Computed values

With hybrid DFT (HSE06), we obtain for trigonal BaMgLi$_{2}$V$_{2}$O$_{8}$ [P-3] a mean atomic volume of 12.1 Å3/atom.

With DFT (PBEsol), we obtain for InGa4Sb2P3 [Cm] a mean atomic volume of 24.2 Å3/atom.

Experimentally, Al (Fm-3m) has a volume of 16.60 Å³/atom (diffraction). Calculations on Al [I-43m] (no spin) with DFT (r2SCAN) yield a mean atomic volume of 16.4 Å3/atom.

Calculations on tetragonal ordered Mg$_{0.5}$Hg$_{0.5}$S [I-42d] with DFT (r2SCAN) yield a mean atomic volume of 24.2 Å3/atom.

With DFT (r2SCAN), we obtain for cubic Ca$_{2}$HgPb [Fm-3m] a mean atomic volume of 28.5 Å3/atom.

Measurements on Ca2Rh5B4 (Fmmm) find a volume of 13.54 Å³/atom (diffraction). With DFT (r2SCAN), we obtain for orthorhombic Ca$_{2}$Rh$_{5}$B$_{4}$ [Fmmm] a mean atomic volume of 13.6 Å3/atom.

With hybrid DFT (HSE06), we obtain for monoclinic K$_{2}$SrMg$_{2}$S$_{4}$ [C2/m] a mean atomic volume of 27.3 Å3/atom.

With vdW-DF-cx, we obtain for orthorhombic CaInI$_{3}$ [Cmcm] a mean atomic volume of 38.4 Å3/atom.